First-principles data

[r²SCAN+rVV10] In₃AgAs₂S₂ (space group P4̄m2, tetragonal): entropy of lattice vibrations at 50 K = 56.8 J/(mol K), entropy of lattice vibrations at 100 K = 127.2 J/(mol K), entropy of lattice vibrations at 200 K = 234.4 J/(mol K), entropy of lattice vibrations at 298 K = 307.2 J/(mol K), entropy of lattice vibrations at 600 K = 441.6 J/(mol K), entropy of lattice vibrations at 1000 K = 542.4 J/(mol K)
[PBEsol+DMFT] FeSe (space group P63/mmc): electronic specific heat coefficient = 47.04 mJ/(mol K²); vs lab value: FeSe (P4/nmm): Sommerfeld coefficient 5.74 mJ/(mol K²) (single crystal)
[r²SCAN] Ga₂CuBa₂ (space group C2/m, monoclinic): E_above_hull = 111 meV/atom, atomization energy per atom = 3.02 eV per atom, electronic density of states at the Fermi level N(EF) = 0.59 per eV per atom, Sommerfeld parameter γ from the bare DOS at EF = 7.00 mJ/(mol K²), mass per unit volume = 5.64 g/cm³
[PET-MAD, harmonic, on a structure that the potential relaxed and DFT didn't] Al₂Sr₂O₅ (space group P1̄, triclinic): MLIP ratio of the top to the bottom of the first phonon gap (1 if gapless) = 1.03, vibrational zero-point energy calculated with a machine learning force field = 70.8 meV/atom, S_vib (298 K, MLIP) = 177.3 J/(mol K)
[PBEsol+DMFT] TaTiCo6 (space group Pmm2), +1% biaxial strain in the (001) plane: electronic specific heat coefficient = 39.760 mJ/(mol K²)
[r²SCAN+rVV10] molybdenite (MoS₂) (space group P6₃/mmc, hexagonal): entropy of lattice vibrations at 50 K = 3.3 J/(mol K), entropy of lattice vibrations at 100 K = 13.2 J/(mol K), entropy of lattice vibrations at 200 K = 39.3 J/(mol K), entropy of lattice vibrations at 298 K = 62.1 J/(mol K), entropy of lattice vibrations at 600 K = 109.5 J/(mol K), entropy of lattice vibrations at 1000 K = 146.7 J/(mol K); vs lab value: standard entropy 62.57 J/(mol K) (molybdenite, 298.15 K)
[r²SCAN] Pt₃Sr₃Si (space group C2/m, monoclinic): E_above_hull = 53 meV/atom, atomization energy per atom = 4.80 eV per atom, electronic density of states at the Fermi level N(EF) = 0.36 per eV per atom, Sommerfeld parameter γ from the bare DOS at EF = 6.02 mJ/(mol K²), mass per unit volume = 8.29 g/cm³, formation energy E_f calculated with spin–orbit coupling (SOC) = -0.894 eV per atom
[PBEsol+DMFT] Rh₂TaMg (space group P4/mmm, tetragonal): electronic specific heat coefficient = 7.612 mJ/(mol K²)
[PBEsol+DMFT] SnTi₈GeN₄O₂ (space group Imm2, orthorhombic): electronic specific heat coefficient = 22.77 mJ/(mol K²)
[r²SCAN] Hf2Zr2N3 (space group C2/m): E_above_hull = 31 meV/atom, atomization energy per atom = 7.18 eV per atom, electronic density of states at the Fermi level N(EF) = 0.35 per eV per atom, Sommerfeld parameter γ from the bare DOS at EF = 5.74 mJ/(mol K²), mass per unit volume = 10.19 g/cm³, formation energy E_f calculated with spin–orbit coupling (SOC) = -1.684 eV per atom
[GGA-PBEsol] NbRhSi (space group F-43m): frequency of the lowest Γ-point optical mode (negative values denote imaginary frequencies) = 252.3 cm-1, orientation-averaged linear thermal expansion coefficient αL(300 K) = 5.418 ×10⁻⁶ K⁻¹, overall Grueneisen parameter (T = 300 K) = 1.485, heat capacity at 300 K under constant pressure = 67.35 J/(mol K), absolute entropy at 298.15 K = 75.00 J/(mol K), double refraction (ne − no) = 0.000
[r²SCAN, harmonic, at constant volume] Al₃La₂SrO₉ (space group P3̄m1, trigonal): lattice specific heat at 298 K in the harmonic approximation (r2SCAN) = 286 J/(mol K)
[r²SCAN+U] TiAm₂O₄ (space group I4/mmm, tetragonal): E_above_hull = 3 meV/atom, electronic density of states at the Fermi level N(EF) = 0.23 per eV per atom, Sommerfeld parameter γ from the bare DOS at EF = 3.78 mJ/(mol K²), mass per unit volume = 10.54 g/cm³, formation energy E_f calculated with spin–orbit coupling (SOC) = -3.200 eV per atom
[PBEsol+DMFT] Mn₈CrVHf₆ (space group I4/mmm, tetragonal), fixed Ti₆VCrMn₈ cell: electronic specific heat coefficient = 41.15 mJ/(mol K²)
[r²SCAN+rVV10] Ta₀.₅₉La₀.₄₁O₂.₀₉ glass (remark: a learned potential made the glass): vibrational entropy at 300 K = 2.68 k_B per atom, zero-point energy = 64.9 meV/atom
[r²SCAN] Mg2RhAu (space group P4/mmm): E_above_hull = 0.0 meV/atom, atomization energy per atom = 3.66 eV per atom, electronic density of states at the Fermi level N(EF) = 0.23 per eV per atom, Sommerfeld parameter γ from the bare DOS at EF = 2.16 mJ/(mol K²), mass per unit volume = 9.13 g/cm³, formation energy E_f calculated with spin–orbit coupling (SOC) = -0.595 eV per atom
[PBEsol+DMFT] C15 V₂Hf (space group Fd3̄m, cubic): electronic specific heat coefficient = 21.918 mJ/(mol K²); vs lab value: Sommerfeld coefficient 65.1 mJ/(mol K²) (Laves phase)
[r²SCAN+rVV10] In₀.₆₄Sn₀.₂₉Ga₀.₀₇O₁.₆₅ glass (remark: a learned potential made the glass): vibrational entropy at 300 K = 2.59 k_B per atom, zero-point energy = 63.3 meV/atom
[PBEsol+DMFT] PdFe₄Hf (space group F4̄3m, cubic), +6.75% shear deformation between [110] and [001]: electronic specific heat coefficient = 163.20 mJ/(mol K²)
[r²SCAN] Rh₃La₂Ge₅ (space group Ibam, orthorhombic): E_above_hull = 0.0 meV/atom, atomization energy per atom = 5.25 eV per atom, electronic density of states at the Fermi level N(EF) = 0.45 per eV per atom, Sommerfeld parameter γ from the bare DOS at EF = 10.6 mJ/(mol K²), mass per unit volume = 8.36 g/cm³; vs lab value: Sommerfeld coefficient 20 mJ/(mol K²) (roughly, by relaxation calorimetry, on a polycrystal)
[r²SCAN, harmonic] Tc₂Sc (space group Fd3̄m, cubic): ratio of upper to lower edge energy of the lowest-energy phonon gap with the r2SCAN meta-GGA (taken as 1 if gapless) = 1, zero-point energy (ZPE) calculated with r2SCAN = 31.8 meV/atom, vibrational contribution to the entropy at 298 K using the r²SCAN functional = 96.9 J/(mol K)
[r²SCAN] Au₄Ca₃Sb₂ (space group C2/m, monoclinic): E_above_hull = 23 meV/atom, atomization energy per atom = 3.63 eV per atom, electronic density of states at the Fermi level N(EF) = 0.23 per eV per atom, Sommerfeld parameter γ from the bare DOS at EF = 4.86 mJ/(mol K²), mass per unit volume = 8.69 g/cm³, formation energy E_f calculated with spin–orbit coupling (SOC) = -0.851 eV per atom
[r²SCAN] Mg₂₃La₆Te (space group Fm3̄m, cubic): E_above_hull = 0.0 meV/atom, atomization energy per atom = 2.42 eV per atom, electronic density of states at the Fermi level N(EF) = 0.60 per eV per atom, Sommerfeld parameter γ from the bare DOS at EF = 42.6 mJ/(mol K²), mass per unit volume = 3.18 g/cm³, formation energy E_f calculated with spin–orbit coupling (SOC) = -0.250 eV per atom
[r²SCAN] Co7Ni2Ir (space group C2/m): E_above_hull = 58 meV/atom, atomization energy per atom = 4.91 eV per atom, electronic density of states at the Fermi level N(EF) = 0.98 per eV per atom, Sommerfeld parameter γ from the bare DOS at EF = 23.0 mJ/(mol K²), mass per unit volume = 10.71 g/cm³, formation energy E_f calculated with spin–orbit coupling (SOC) = 0.039 eV per atom
[PBEsol+DMFT] FeMn2Pt (space group P4/mmm): electronic specific heat coefficient = 74.60 mJ/(mol K²)
[r²SCAN] Sn₂ZnBeAs₄ (space group I4̄, tetragonal): entropy of lattice vibrations at 50 K = 31.2 J/(mol K), entropy of lattice vibrations at 100 K = 90.4 J/(mol K), entropy of lattice vibrations at 200 K = 189.6 J/(mol K), entropy of lattice vibrations at 298 K = 259.2 J/(mol K), entropy of lattice vibrations at 600 K = 391.2 J/(mol K), entropy of lattice vibrations at 1000 K = 492.0 J/(mol K)
[PBEsol+DMFT] Co₂Nb (space group P6₃/mmc, hexagonal): electronic specific heat coefficient = 17.385 mJ/(mol K²); vs lab value: Co2Nb (MgCu2 type, Fd-3m): Sommerfeld coefficient 18.9 mJ/(mol K²)
[r²SCAN] Ga₄CuBa₂Ge₃ (space group P4̄m2, tetragonal): E_above_hull = 95 meV/atom, atomization energy per atom = 3.47 eV per atom, electronic density of states at the Fermi level N(EF) = 0.35 per eV per atom, Sommerfeld parameter γ from the bare DOS at EF = 8.2 mJ/(mol K²), mass per unit volume = 6.26 g/cm³
[r²SCAN] NbCaF₆ (space group C2/m, monoclinic): isochoric heat capacity CV at T = 50 K = 51.2 J/(mol K), isochoric heat capacity CV at T = 100 K = 102.4 J/(mol K), isochoric heat capacity CV at T = 200 K = 152.8 J/(mol K), isochoric heat capacity CV at T = 298 K = 172.8 J/(mol K), isochoric heat capacity CV at T = 600 K = 192.0 J/(mol K), isochoric heat capacity CV at T = 1000 K = 196.8 J/(mol K)
[r²SCAN] CsCl-type OsSi: E_above_hull = 27 meV/atom, atomization energy per atom = 6.74 eV per atom, electronic density of states at the Fermi level N(EF) = 0.13 per eV per atom, Sommerfeld parameter γ from the bare DOS at EF = 0.62 mJ/(mol K²), mass per unit volume = 14.33 g/cm³, formation energy E_f calculated with spin–orbit coupling (SOC) = -0.319 eV per atom; vs lab value: density 13.98 g/cm³ (CsCl type); OsSi (P213): formation enthalpy -65.2 kJ/mol, or -0.338 eV/atom (298 K)
[r²SCAN] Cr₂ScYB₈ (space group Pmc2₁, orthorhombic): E_above_hull = 8 meV/atom, atomization energy per atom = 6.10 eV per atom, electronic density of states at the Fermi level N(EF) = 0.04 per eV per atom, Sommerfeld parameter γ from the bare DOS at EF = 1.1 mJ/(mol K²), mass per unit volume = 4.77 g/cm³
[r²SCAN] NiMnSb₆ (space group C2/m, monoclinic): E_above_hull = 42 meV/atom, atomization energy per atom = 2.99 eV per atom, electronic density of states at the Fermi level N(EF) = 0.44 per eV per atom, Sommerfeld parameter γ from the bare DOS at EF = 8.40 mJ/(mol K²), mass per unit volume = 6.86 g/cm³, formation energy E_f calculated with spin–orbit coupling (SOC) = -0.098 eV per atom